How well do first-principles methods describe ThOS (P4/nmm)?

Density: calculated: r2SCAN+D4 8.75 g/cm³; GGA-PBEsol 8.965 g/cm³; r²SCAN 8.68 g/cm³; GGA-PBE 8.66 g/cm³; rev-vdW-DF2 8.75 g/cm³; HSE06 8.8 g/cm³; r2SCAN+rVV10 8.77 g/cm³ | experiment: 8.78 g/cm³ (PbFCl type, X-ray density)
Lattice constant c: calculated: SCAN 6.756 Å; BEEF-vdW 6.82 Å; rVV10 6.843 Å; GGA-PBEsol 6.696 Å; r²SCAN 6.772 Å; HSE06+D3 6.671 Å; PBE0 6.753 Å; RPBE 6.842 Å; r2SCAN+D4 6.749 Å; GGA-PBE 6.787 Å; revTPSS 6.756 Å; LDA 6.649 Å; HSE06 6.749 Å; r2SCANh 6.764 Å | experiment: 6.72 Å (PbFCl type)
Volume: calculated: LAK 18.42 Å³/atom; revTPSS 17.73 Å³/atom; rVV10 18.35 Å³/atom; LDA 16.99 Å³/atom; SCAN 17.75 Å³/atom; BEEF-vdW 18.11 Å³/atom; GGA-PBE 17.9 Å³/atom; r2SCAN+D4 17.71 Å³/atom; HSE06+D3 17.09 Å³/atom; HSE06 17.62 Å³/atom; PBE0 17.63 Å³/atom; BLYP 18.74 Å³/atom; r²SCAN 17.85 Å³/atom; SevenNet-0 (machine-learned potential) 18 Å³/atom | experiment: 17.66 Å³/atom (diffraction)
Bulk modulus: calculated: GGA-PBEsol 147.2 GPa; SevenNet-l3i5 (machine-learned potential) 127.1 GPa; r²SCAN 143 GPa | experiment: 201 GPa
Lattice constant a: calculated: HSEsol 3.931 Å; r2SCANh 3.971 Å; r²SCAN 3.977 Å; vdW-DF2 4.066 Å; LDA 3.915 Å; GGA-PBE 3.978 Å; r2SCAN+D4 3.968 Å; r2SCAN0 3.963 Å; MS2 3.953 Å; PBE0 3.958 Å; BLYP 4.033 Å; SCAN 3.97 Å; HSE06 3.956 Å; GGA-PBEsol 3.936 Å | experiment: 3.96 Å (tetragonal)
Band gap: calculated: r2SCAN+rVV10, corrected for spin-orbit coupling 1.34 eV; r²SCAN 1.53 eV; GGA-PBEsol 0.91 eV; SCAN 1.52 eV; GGA-PBE 1.13 eV; PBEsol with ACBN0's U's, on the r2SCAN structure 1.60 eV; PBEsol-1/2, on the r2SCAN structure 2.70 eV; LDA 0.84 eV; r2SCAN+D4 1.50 eV; an optimally tuned hybrid with spin-orbit coupling, on the r2SCAN structure 2.29 eV; LAK, on the r2SCAN structure 1.88 eV; CAM-B3LYP, on the r2SCAN structure 4.96 eV; HSE06 2.02 eV; PBE0 2.64 eV | experiment: 2.22 eV (optical gap, at an unstated temperature, by optical absorption, on a single crystal)